r2SCAN and PBEsol+U gives FeS4Zr2 (space group Cm) a static ε_r of 32.3.
r2SCAN+SOC gives K2P2Pt (space group Cmcm) a theoretical E_gap of 0.78 eV.
Experiment gives undoped Ag2CO3 (monoclinic, P21/m) a band gap of 2.5 eV. r2SCAN0 predicts that Ga substituting for Ag in Ag2CO3 (space group P21/m) (1 in 12) has a theoretical largest gap near E_F of 3.203 eV and a theoretical highest occupied to lowest unoccupied eigenvalue gap of 3.203 eV.
In experiments on Li2HfF6 (P-31m), the volume is 11.06 Å³/atom (293 K, diffraction). DFT (r2SCAN) predicts that lithium hexafluorohafnate (space group P-31m) has a mean atomic volume of 10.8 Å3/atom.
r2SCAN with HSE06's shift gives amorphous Si48Se32Te20 (remark: a learned potential made the glass; this method failed a lab check: Tauc gap, between like materials) a theoretical Tauc bandgap E_g of 1.582 eV.
r2SCAN with HSE06 band edges predicts that the W_{Nb} defect in Ca4Nb2O9 (space group P21/c) (site 4e at 0.33 0.51 0.16) has a number of unpaired electrons in the +1 charge state of 0.00, a number of unpaired electrons in the 0 charge state of 1, a number of unpaired electrons in the -1 charge state of 2 and a number of unpaired electrons in the -2 charge state of 3.
Eliashberg theory (on r2SCAN's linear response, with PBEsol's spin-orbit correction) gives Ta5N6 (space group P63/mcm) an electronic heat capacity coefficient calculated with r2SCAN, after any correction for spin-orbit interaction of 20.34 mJ/(mol K²), an anisotropic Migdal–Eliashberg critical temperature T_c (r²SCAN, SOC-corrected where applicable) of 19.5 K, an electron-phonon coupling constant of 1.21, a T_c (isotropic Migdal–Eliashberg) of 18.5 K, a r2SCAN pairing gap variation over the Fermi surface, with spin-orbit correction if any of 13 % and a clean-limit λ_L (r2SCAN, SOC-corrected where applicable) of 101 nm.
r2SCAN+rVV10 gives KCuPuSe3 (space group Cmcm) a theoretical minimum direct band gap of 0.38 eV and a theoretical band gap including spin-orbit coupling of 0.18 eV.
r2SCAN+rVV10 gives AlPSe4 (space group I222) a modulus of rigidity (G) of 7.1 GPa, an elastic modulus (E) of 18.5 GPa, a Poisson's ratio σ of 0.30, a density of 3.70 g/cm^3, a bulk modulus under hydrostatic loading of 12.1 GPa and a universal anisotropy index A^U of 13.
DFT (r2SCAN) predicts that B3Mo5 (space group I4/mcm) has a modulus of rigidity (G) of 179 GPa and an elastic modulus (E) of 450 GPa.
DFT (r2SCAN) predicts that YZn3 (space group Cmcm) has an Y 4d partial density of states at the Fermi level per eV per Y atom of 1.03 and a Zn 3d partial density of states at the Fermi level per eV per Zn atom of 0.010.
DFT (r2SCAN) predicts that BiMgSbSr2 (space group Cmc21) has a Kurtz–Perry effective second-harmonic generation coefficient d_KP of 10.1 pm/V, a maximum SHG coefficient d for parallel pump and harmonic polarizations of 15.2 pm/V and a Miller's rule coefficient Δ of 0.020 pm/V.
DFT-PBEsol gives Ba2MgRh (space group R3m) (remark: without LO-TO splitting) a highest-frequency Γ mode without LO–TO splitting of 272 cm^-1.
LC-ωPBE+SOC predicts that PbSnTe3Tl2 (space group Cm) (remark: doubtful: it relaxed to a cell whose proportions differ from the given one's by over 8%) has a theoretical smallest valence-to-conduction band gap at the same k-point of 4.375 eV.
r2SCAN + spin-orbit coupling predicts that electrons in MgZrN2 (space group R-3m) has a Seebeck coefficient S at T = 600 K and doping concentration 1e+18 cm⁻³ of -585 uV/K, a Seebeck coefficient S at T = 600 K and doping concentration 1e+19 cm⁻³ of -388 uV/K, a Seebeck coefficient S at T = 600 K and doping concentration 1e+20 cm⁻³ of -199 uV/K and a Seebeck coefficient S at T = 600 K and doping concentration 1e+21 cm⁻³ of -64 uV/K.
hybrid DFT (HSE06) gives F on O's site in amorphous LaAlO3 (mean over sites) (remark: this method missed its lab check; a learned potential made the glass; only 1 of 6 sites gave a value) a vertical level position in the gap measured from E_V, charge change 0 to -1 of 5.58 eV and a vertical CTL (0 → -1) depth from the CBM of -0.29 eV.
DFT (r2SCAN) predicts that CoNiPt2 (space group P4/mmm) has a lattice parameter a of 2.690 Å, a c lattice constant of 7.321 Å, a density of 15.92 g/cm^3, a mean NN distance of 2.639 Å and a shortest interatomic distance of 2.638 Å.
EAM (force field) gives AuTa4 (space group I4/m) (remark: doubtful: it relaxed to a cell whose proportions differ from the given one's by over 8%) a mean atomic volume of 18.3 Å3/atom.
r2SCAN+U+rVV10 predicts that Cl6Rb2V (space group Immm) has a site-projected magnetic moment of V of 0.97 μ_B.
DFT (r2SCAN) predicts that hexagonal neodymium(III) hydroxide has a high-frequency dielectric constant of 3.16, a refraction index of 1.78, an optical anisotropy Δn of 0.059, an optical reflectivity at photon energies below E_g of 0.078, an electronic polarizability of 6.69 Å³ per formula unit and a wavenumber of the highest-lying longitudinal polar phonon of 3805 cm^-1.
DFT (r2SCAN) gives S4SeZn5 (space group I-4m2) an electric field gradient V_zz at Se of 4.58 ×10²¹ V/m² and a quadrupole asymmetry parameter for selenium of 0.00.
r2SCAN with HSE06 band edges gives Ti vacancy in Pb2ZrTiO6 (space group I4mm) (in the growth that favours it most) a formation energy with the Fermi level at midgap of 1.18 eV.
DFT (r2SCAN) gives B2Ni2Tb (space group C2/c) a width of the energy range where the principal components of Re ε differ in sign of 0.00 eV and an average interband contribution to Im(ε) in the 800–2500 nm range of 33.
hybrid DFT (HSE06) predicts that the (100) surface of Ba2Au2Sn (space group Immm) (4.8 Å film) has a surface EA of 2.29 eV.